First-principles data

Task: estimate the DFT (r2SCAN) result for orthorhombic SrNiF4 [Cmcm, no. 63].
Answer: total magnetic moment per atom 0.33 μB per atom

Task: estimate the DFT (r2SCAN) result for tetragonal Sc4TiCu5 [P4/mmm, no. 123].
Answer: atomic volume 16.4 Å3/atom

Task: estimate the r2SCAN+rVV10 with HSE06 band edges result for Cl_i in orthorhombic tungsten dichloride dioxide [Pmc21, no. 26] (atomic chemical potentials pinned by the products of host decomposition) (remark: further charges may be stable).
Answer: formation energy (E_F = E_g/2) 1.62 eV

Q: What does r2SCAN+rVV10 give for KTl3U2Te6 [C2/m]?
A: The ΔE to next VB (same spin) is 0.03 eV.

Q: What does DFT (r2SCAN) give for Zr6Co23 [Fm-3m]?
A: The m(Zr) is -0.32 μ_B.

Q: What does HSE06 + spin-orbit coupling give for hole carriers in tetragonal Ca4GeS5 [I4, no. 79]?
A: The thermopower at 600 K for a doping level of 1e+18 cm⁻³ is 680 μV/K, the thermopower at 600 K for a doping level of 1e+19 cm⁻³ is 482 μV/K, the thermopower at 600 K for a doping level of 1e+20 cm⁻³ is 283 μV/K and the thermopower at 600 K for a doping level of 1e+21 cm⁻³ is 79 μV/K.

Task: estimate the hybrid DFT (HSE06) result for rhombohedral Rb3In(OH)6 [R-3c, no. 167].
Answer: calculated smallest direct gap 5.02 eV and calculated E_g (with SOC) 4.86 eV

Task: estimate the a hybrid's calculation of manganese's light (HSE06 ΔSCF on r2SCAN+U's structure, scaled to measurement) result for K2Ca(HF2)4 [P4/nnc].
Answer: photon energy of Mn(II) emission 2.23 eV

Q: What does optB86b-vdW give for cubic tantalum carbide?
A: The elastic stiffness coefficient c33 is 756 GPa, the elastic stiffness coefficient c44 is 178 GPa and the elastic stiffness coefficient c66 is 178 GPa.
When it is measured, the C44 is 190 GPa (B1, single crystal, neutron data).

Task: estimate the r2SCAN-L result for cubic CrRu [Pm-3m, no. 221].
Answer: calculated band gap E_g 0.00 eV

Task: estimate the EAM (force field) result for cubic TaCo [Pm-3m, no. 221] (remark: not the ground state).
Answer: elastic stiffness coefficient c11 152.3 GPa, elastic stiffness coefficient c12 166.6 GPa and elastic stiffness coefficient c44 91.53 GPa

Task: estimate the Boltzmann equation in r2SCAN+U result for Hg4Fe2In3Cr3O16 [R-3m] (temperature: 300) (remark: without scattering by spins).
Answer: mean phonon thermal conductivity κ_ph at room temperature calculated using r2SCAN with a Hubbard U correction 3.37 W/mK, κ_lat along the lowest-conductivity axis (T = 300 K, BTE, r²SCAN+U) 3.27 W/mK and κ_L,max/κ_L,min at room temperature from the r²SCAN+U phonon BTE 1.10

Task: estimate the MACE-MPA-0 (machine-learned potential) result for ScHfCu4Ga2 [P4/mmm] (remark: without LO-TO splitting).
Answer: highest Γ-point phonon frequency 207 cm-1

Q: What does DFT (r2SCAN) give for hexagonal YZr3 [P-6m2, no. 187]?
A: The calculated band gap E_g is 0.00 eV.

Task: estimate the DFT (r2SCAN) result for a (010) slab of orthorhombic Hf2Ni3Si4 [Cmce, no. 64] (Ni-terminated, with Si beneath).
Answer: perpendicular relaxation of the outermost nickel atoms away from the slab's central plane -0.20 angstrom

Task: estimate the r2SCAN+rVV10 result for orthorhombic Sr3InAs3 [Pnma, no. 62].
Answer: m_e* along b 0.14 mₑ, m_e* along a 0.51 mₑ and electron m* (∥ c) 2.8 mₑ